{"compound": "rubidium hexafluorophosphate (RbPF6)", "space_group": "Pnnm", "method": "PBE", "ρ_calc [g/cm^3]": 2.88, "decomposition energy ΔE_d (compound minus competing phases) [meV atom⁻¹]": -183, "E_coh [eV atom⁻¹]": 4.18}
{"compound": "zincblende boron arsenide", "system": "-1.2% biaxial strain parallel to (111)", "method": "PBE", "effective mass of electrons [m_e]": 0.30}
{"compound": "Ti2Te2S", "space_group": "R-3m", "method": "r²SCAN+rVV10", "magnetization M [μB per atom]": 0.00}
{"compound": "AgMoO2F4", "space_group": "P-1", "system": "double counting: following, kelvin: 600", "method": "PBEsol+DMFT at 600 K, paramagnetic", "DMFT gap in the paramagnetic phase [eV]": 2.2, "maximum persistent local magnetic moment along one axis in the paramagnetic state (DMFT) [μB]": 0.8, "maximum DMFT instantaneous local moment √⟨m_z²⟩ [μB]": 0.92}
{"compound": "Bi2GeTe4", "space_group": "R-3m", "system": "compare: mixture", "measured": "volume = 29.61 Å³/atom (diffraction), formation enthalpy = -149.8 kJ/mol, or -0.2218 eV/atom (298 K, EMF)", "method": "PBE", "volume per atom (PBE) [Å³/atom]": 34.08, "formation energy (DFT-PBE) [eV atom⁻¹]": -0.190}
{"compound": "aluminum nitride (AlN)", "space_group": "F-43m", "system": "+2% biaxial strain parallel to (111)", "method": "PBEsol", "wavenumber of the lowest-lying optical phonon at the Brillouin zone centre (negative if imaginary) [cm-1]": 613.6}
{"compound": "B3 beryllium sulphide", "measured": "bulk modulus = 105 GPa", "method": "PBE", "K_0 [GPa]": 93}
{"compound": "NbW2CN2", "space_group": "P-6m2", "method": "PET-OMat-S (machine-learned potential)", "volume [Å³/atom]": 10.7}
{"compound": "barium manganese sulfide (BaMn3S4)", "space_group": "P2", "method": "r2SCAN", "ρ_calc [g/cm^3]": 3.54, "decomposition energy ΔE_d (compound minus competing phases) [meV atom⁻¹]": 54, "E_coh [eV atom⁻¹]": 4.35}
{"compound": "intermetallic Fe3Ni4", "space_group": "R3m", "method": "PBE", "DOS within ~0.4 eV of E_F [states/eV per atom]": 1.173, "spin polarization near the Fermi level [%]": -51.77, "maximum atom-resolved spin moment [μB]": 2.588}
{"compound": "Mg3Zn5S7Se", "space_group": "P3m1", "system": "-2% biaxial strain parallel to (11-20)", "method": "PBEsol", "strain perpendicular to the (11-20) plane [%]": 2.013}
{"compound": "intermetallic YSc2Ir", "space_group": "Pnma", "method": "r2SCAN", "magnetization M [μB per atom]": 0.07}
{"compound": "TiGeO4", "space_group": "I-4", "method": "DD-RSH-CAM with spin-orbit coupling", "theoretical E_g^dir − E_g (DD-RSH-CAM) [eV]": 0.25}
{"compound": "Pd3C2O2", "space_group": "P-31m", "system": "wavelength: 775, thickness: 10", "method": "r²SCAN+rVV10, from the optical spectrum", "plasma frequency ω_p of the free electrons [eV]": 3.78}
{"compound": "barium aluminum silicide (BaAlSi)", "space_group": "P-6m2", "method": "isotropic Eliashberg theory in r²SCAN", "T_c obtained from the isotropic Eliashberg equations with the r²SCAN functional [K]": 4.2}
{"compound": "AgAlGe", "space_group": "Ama2", "system": "wavelength: 633, thickness: 10", "method": "PBEsol", "smallest principal plasma frequency ħω_p [eV]": 6.03, "ratio of the two largest principal plasma energies (smaller/larger)": 0.96, "R(633 nm) [%]": 82, "negative of the ratio of the real to the imaginary part of the permittivity at 633 nm": 1.14, "L* colour parameter": 93, "a* (CIE 1976 L*a*b*)": 0.00}
{"compound": "intermetallic MgAg3", "space_group": "Imma", "measured": "MgAg3 (Pm-3m): volume = 17.34 Å³/atom (diffraction)", "method": "r2SCAN", "volume [Å³/atom]": 17.6}
{"compound": "Sb(OH)F2", "space_group": "Cc", "method": "r2SCAN", "theoretical smallest direct gap [eV]": 4.75}
{"compound": "NiTeO4", "space_group": "P21/c", "method": "r²SCAN+U", "volume [Å³/atom]": 11.0}
{"compound": "sodium beryllium antimonide (NaBeSb)", "space_group": "P-6m2", "measured": "NaBeSb (Ni2In type, P63/mmc): density = 3.71 g/cm³ (directly measured density)", "method": "r2SCAN", "ρ_calc [g/cm^3]": 3.58, "decomposition energy ΔE_d (compound minus competing phases) [meV atom⁻¹]": 28}
{"compound": "cesium palladium fluoride (CsPdF4)", "space_group": "P4/mbm", "system": "double counting: following, kelvin: 600", "method": "PBEsol+DMFT at 600 K, paramagnetic", "DMFT band gap in the paramagnetic phase [eV]": 0.3, "long-lived local magnetic moment (DMFT) [μB]": 0.8, "maximum DMFT instantaneous local moment √⟨m_z²⟩ [μB]": 1.18}
{"compound": "intermetallic ScAu2", "space_group": "I4/mmm", "method": "r2SCAN", "magnetization M [μB per atom]": 0.00}
{"compound": "rubidium peroxide (Rb2O2)", "space_group": "Pnma", "measured": "Rb2O2 (Immm): formation enthalpy = -472 kJ/mol (298 K)", "method": "r2SCAN", "formation energy [eV atom⁻¹]": -1.09}
{"compound": "KBaSc(BO3)2", "space_group": "R3m", "method": "PBEsol", "volume [Å³/atom]": 12.4}